Computed values

Q: What does PBEsol give for a Cl-on-C substitution (Cl(C)) in tetragonal yttrium dicarbide (1-in-16 replacement)?
A: The electronic density of states near the Fermi level (within about 0.4 eV) is 0.255 states/eV per atom.

Q: What does HSE06 give for Bi₃VO₇ [P1̄]?
A: The calculated bandgap energy is 3.84 eV.

Q: What does r2SCAN with spin–orbit coupling give for free holes in CaCu₂S₂ [P3̄m1]?
A: The maximum PF/τ at 300 K is 15 ×10¹⁰ W/(m K² s), the maximum PF/τ at 600 K is 41 ×10¹⁰ W/(m K² s) and the maximum PF/τ at 900 K is 63 ×10¹⁰ W/(m K² s).

Q: What does r2SCAN give for Ca₄Al₆WO₁₆ [I4̄3m]?
A: The elastic stiffness c33 is 114 GPa, the elastic stiffness c44 is 56.5 GPa and the elastic stiffness c66 is 56.5 GPa.

Task: estimate the r2SCAN result for NiAlP [F4̄3m].
Answer: bulk elastic modulus 150 GPa

Q: What does r2SCAN give for B2 zirconium cobalt?
A: The imaginary dielectric function ε2 (interband only) at 3 eV is 18 and the imaginary dielectric function ε2 (interband only) at 5 eV is 12.

Task: estimate the PET-MAD-S 1.6 (machine-learned potential) result for SrGeSe3 [C2/m].
Answer: bulk elastic modulus 31 GPa

Q: What does r2SCAN+rVV10 shifted to the HSE06 gap give for C₉H₁₄EuN₃O₁₀S₃ [P1̄]?
A: The calculated offset of the absorption onset above the band gap is 0.01 eV, the direct contribution to the absorption coefficient at 589 nm is 0.00 per μm and the ideal PCE at 0.5 μm absorber thickness (direct transitions only) is 18.0 %.

Q: What does HSE06 with spin–orbit coupling give for conduction-band electrons in K₂(OH)Br [P2₁/m]?
A: The Seebeck coefficient α for a doping density of 1e+18/cm³ at 600 K is -473 uV/K, the Seebeck coefficient α for a doping density of 1e+19/cm³ at 600 K is -278 uV/K and the Seebeck coefficient α for a doping density of 1e+20/cm³ at 600 K is -110 uV/K.

Q: What does r2SCAN shifted to the HSE06 gap give for K3NaMg2Sn2 [Pm]?
A: The calculated offset of the absorption onset above the band gap is 0.35 eV, the E_onset (direct absorption, α = 10/μm) is 1.33 eV, the direct contribution to the absorption coefficient at 589 nm is 67 per μm and the ideal PCE at 0.5 μm absorber thickness (direct transitions only) is 4.8 %.

Q: What does r2SCAN+rVV10 give for VSe₃ [P2₁/m] (600 K)?
A: The median group speed of heat-carrying modes in the direction of poorest heat conduction is 1.1 km/s and the median relaxation time of heat-carrying phonons along the lowest-κ direction is 18 ps.

Q: What does HSE06 give for CsAcSe2 [P63/mmc] (+1.6% biaxial strain in the (11-20) plane)?
A: The calculated direct gap Eg,dir is 3.462 eV.

Q: What does r2SCAN+U give for VB4O7 [Cmcm]?
A: The mean atomic spin moment of vanadium including its induced spin density is 3 Bohr magnetons.

Q: What does PBEsol give for wurtzite cadmium telluride (at a pressure of 2 GPa)?
A: The frequency of the lowest Γ-point optical mode (negative values denote imaginary frequencies) is 24.12 cm^-1, the isotropic average of the lattice thermal conductivity tensor at 300 K is 3.559 W/(m K), the lattice thermal conductivity κ⊥ (normal to c) at 300 K is 3.302 W/(m K) and the average lattice thermal conductivity of the isotopically pure crystal at 300 K is 3.611 W/(m K).
As measured, CdTe (F-43m) at ambient pressure has a thermal conductivity of 7.5 W/(m K) (300 K) and a thermal conductivity of 0.06 W/(cm K) (298 K, approximate value).

Task: estimate the MACE-MPA-0 (machine-learned potential) result for UCo4Sn [F-43m].
Answer: frequency of the lowest Γ-point optical mode (negative values denote imaginary frequencies) 14.76 cm^-1

Task: estimate the r2SCAN+U result for Mn₅Ti(PO₄)₆ [P1].
Answer: hole mass mh at 17 degrees from [101] 1.5 m_0, hole mass mh at 6 degrees from [11̄1̄] 6.6 m_0 and hole mass mh at 18 degrees from [110] 12 m_0

Q: What does PBEsol give for germanium ditelluride [Fdd2] (biaxial ε∥ = +1.5%, (001) plane)?
A: The strain-induced change in total energy is 1.634 meV per atom and the average in-plane stress (tensile positive) is 0.486 GPa.

Q: What does r2SCAN+rVV10 give for KMgAs [P4/nmm]?
A: The mean on-site interatomic force constant (IFC) for K is 31 N/m, the mean on-site interatomic force constant (IFC) for Mg is 87 N/m and the mean on-site interatomic force constant (IFC) for As is 92 N/m.

Task: estimate the HSE12s result for CaMg₂ZnN [P4/mmm].
Answer: bulk elastic modulus 64 GPa

Q: What does r2SCAN+rVV10 with HSE06 band edges give for a Sn-on-Bi substitution (Sn(Bi)) in BiInTe₂ [R3m] (growth conditions giving the lowest defect formation energy) (remark: The perfect crystal gains by a distortion that a defect or a carrier set off in another calculation, so it is probably unstable at 0 K, and these numbers are for the undistorted form)?
A: The charge-state 0 formation energy (EF at the VB maximum) is -0.03 eV and the charge-state -1 formation energy (EF at the VB maximum) is -0.02 eV.

Q: What does r2SCAN give for Cs₃(NH₃)₄F₃ [I4̄3d]?
A: The calculated bandgap energy is 5.71 eV.

Q: What does SevenNet-0 (machine-learned potential) give for SiTiN₂O [I4mm]?
A: The frequency of the lowest Γ-point optical mode (negative values denote imaginary frequencies) is 217.1 cm^-1.

Q: What does r2SCAN give for ZrTaAl6 [P4/mmm]?
A: The N(EF) is 0.20 per eV per atom.

Task: estimate the r2SCAN result for Co₂NiSi [I4̄m2].
Answer: maximum ρλ over the transport axes 9.60 ×10⁻¹⁶ Ω m² and current spin polarisation P 64 %

Task: estimate the r2SCAN+rVV10 result for melt-quenched amorphous Sb₂₈Ge₁₃Ga₆Te₅₃ (remark: a learned potential made the glass; this method failed its lab check; its conductivities tend to be low).
Answer: Allen–Feldman (AF) thermal conductivity at T = 300 K 0.162 W/(m K) and thermal diffusivity at 300 K 0.134 mm²/s

Task: estimate the HSE06 with spin–orbit coupling result for conduction-band electrons in Bi₃TaO₇ [P1̄].
Answer: maximum PF/τ at 300 K 15 ×10¹⁰ W/(m K² s), maximum PF/τ at 600 K 16 ×10¹⁰ W/(m K² s) and maximum PF/τ at 900 K 15 ×10¹⁰ W/(m K² s)

Q: What does r2SCAN with spin–orbit coupling give for V₅MnRu₆ [Cmmm]?
A: The spin-only saturation magnetization μ₀M_s is 0.50 T.

Q: What does HSE06 give for Sc₄NiPd₂Zn [R3̄m] (remark: without LO-TO splitting)?
A: The highest-frequency Γ mode without LO–TO splitting is 248 cm^-1.

Q: What does r2SCAN with spin–orbit coupling give for BiRhTeO₆ [P3̄1c] (remark: The undoped crystal's own electrons and holes change the coefficient by 10 μV/K or more up to 10¹⁸ per cm³ at 900 K, and the second set's often at heavier doping and lower temperature too. Those values hang on the gap, and on giving electrons and holes the same relaxation time. r2SCAN usually makes a gap too narrow. HSE06 gives these bands a gap of 2.36 eV)?
A: The Seebeck coefficient at zero doping and 600 K with 1/τ(E) ∝ DOS(E) is -790 uV/K and the Seebeck coefficient at zero doping and 900 K with 1/τ(E) ∝ DOS(E) is -578 uV/K.

Q: What does r2SCAN give for SrZr₂N₃ [Immm]?
A: The modulus of rigidity is 77.2 GPa, the modulus of elasticity in tension is 198 GPa, the negative ratio of transverse to axial strain is 0.28, the mass per unit volume is 5.73 g/cc, the hydrostatic bulk modulus is 148 GPa and the AU is 1.4.

Q: What does r2SCAN give for Ag₃Mg₂SnS₆ [C2/m]?
A: The density of states at the Fermi energy including spin-orbit interaction is 0.49 per eV per atom.

Task: estimate the HSE06 result for RbCs₄AuP₂ [R3̄m] (remark: without LO-TO splitting).
Answer: highest-frequency Γ mode without LO–TO splitting 291 cm^-1